{"formula": "chalcopyrite CuFeS2", "xc": "hybrid DFT (HSE06)", "highest magnetic moment on any atom [μB]": 3.70, "net magnetization [T]": 0.00, "measured": "ordered moment 3.23 μB (chalcopyrite, tetragonal, for Fe, 300 K, powder neutron diffraction)"}
{"formula": "K2ZnPdF6", "sg": "P4/mmm", "xc": "DFT (r2SCAN)", "highest magnetic moment on any atom [μB]": 1.20, "net magnetization [T]": 0.00, "energy gain of the FM state over the most stable alternative spin configuration [meV per magnetic atom]": -371}